DFT results

ScHf₂NbCo₈ in R3m | r²SCAN | site magnetic moment (max.): 1.42 μ_B | J_s: 0.62 T | Fermi-level spin polarization magnitude: 18 % | energetic preference for ferromagnetism over the lowest-lying alternative ordering: 11 meV per magnetic atom
PtTi2Te4 in P21/m | r2SCAN+rVV10 (remark: the magnetic order is undecided) | site magnetic moment (max.): 1.20 μ_B | J_s: 0.13 T | Fermi-level spin polarization magnitude: 53 % | energetic preference for ferromagnetism over the lowest-lying alternative ordering: 0.0 meV per magnetic atom
ScHf₂Ta₄Nb₈ in I4/mmm | r²SCAN (remark: the magnetic order is undecided) | site magnetic moment (max.): 0.47 μ_B | J_s: 0.05 T | Fermi-level spin polarization magnitude: 5 % | energetic preference for ferromagnetism over the lowest-lying alternative ordering: -1 meV per magnetic atom
Fe₅Ga₂Si in P4/mmm | r²SCAN | site magnetic moment (max.): 2.84 μ_B | J_s: 1.40 T | Fermi-level spin polarization magnitude: 49 % | energetic preference for ferromagnetism over the lowest-lying alternative ordering: 9 meV per magnetic atom
Mn₁₁Pd₂₁ in P4/mmm | r²SCAN | site magnetic moment (max.): 4.26 μ_B | J_s: 0.52 T | Fermi-level spin polarization magnitude: 16 % | energetic preference for ferromagnetism over the lowest-lying alternative ordering: -91 meV per magnetic atom; vs experimental value: ordered moment 4 μB (for Mn, neutron diffraction)
FeWCl6 in Cm | r2SCAN+U+rVV10 (remark: the magnetic order is undecided) | site magnetic moment (max.): 3.97 μ_B | J_s: 0.00 T
Li5NiO4 in Pmmn | r2SCAN+U | site magnetic moment (max.): 1.88 μ_B | J_s: 0.00 T | energetic preference for ferromagnetism over the lowest-lying alternative ordering: -3.4 meV per magnetic atom
Sm₂CuO₄ in Cmce | r2SCAN+U (remark: 4f moments left out) | site magnetic moment (max.): 0.57 μ_B | J_s: 0.00 T | energetic preference for ferromagnetism over the lowest-lying alternative ordering: -163.7 meV per magnetic atom; vs experimental value: Sm2CuO4 (layered cuprate, I4/mmm): ordered moment 0.37 μB (for Sm)
Mo₆Fe₇ μ phase | r²SCAN | site magnetic moment (max.): 2.71 μ_B | J_s: 0.00 T | Fermi-level spin polarization magnitude: 0.00 % | energetic preference for ferromagnetism over the lowest-lying alternative ordering: -25 meV per magnetic atom
Sc₂MnOs₃ in P6₃/mmc | r²SCAN | site magnetic moment (max.): 3.05 μ_B | J_s: 0.00 T | Fermi-level spin polarization magnitude: 0.00 % | energetic preference for ferromagnetism over the lowest-lying alternative ordering: -68 meV per magnetic atom
GdTa₃O₉ in Pnma | r²SCAN (remark: the magnetic order is undecided) | site magnetic moment (max.): 6.89 μ_B | J_s: 0.00 T | energetic preference for ferromagnetism over the lowest-lying alternative ordering: 0.0 meV per magnetic atom
V₂Os₇C in P6̄m2 | r²SCAN (remark: the magnetic order is undecided) | site magnetic moment (max.): 1.14 μ_B | J_s: 0.00 T | Fermi-level spin polarization magnitude: 0.00 % | energetic preference for ferromagnetism over the lowest-lying alternative ordering: -1 meV per magnetic atom
KGd₂CuSe₄ in Cmcm | r2SCAN+rVV10 | site magnetic moment (max.): 6.97 μ_B | J_s: 0.00 T | energetic preference for ferromagnetism over the lowest-lying alternative ordering: -4 meV per magnetic atom
Ti₃NbFe₆Sb₄ in Cmm2 | r²SCAN (remark: the magnetic order is undecided) | site magnetic moment (max.): 2.41 μ_B | J_s: 0.13 T | Fermi-level spin polarization magnitude: 24 % | energetic preference for ferromagnetism over the lowest-lying alternative ordering: -23 meV per magnetic atom
K₂Ag₈MnAl₅F₂₈ in P2/m | r2SCAN+rVV10 (remark: the magnetic order is undecided) | site magnetic moment (max.): 3.30 μ_B | J_s: 0.08 T | energetic preference for ferromagnetism over the lowest-lying alternative ordering: 0.0 meV per magnetic atom
LiCuMn₇Te₁₂ in P3̄m1 | r²SCAN | site magnetic moment (max.): 4.22 μ_B | J_s: 0.55 T | Fermi-level spin polarization magnitude: 100 % | energetic preference for ferromagnetism over the lowest-lying alternative ordering: 14 meV per magnetic atom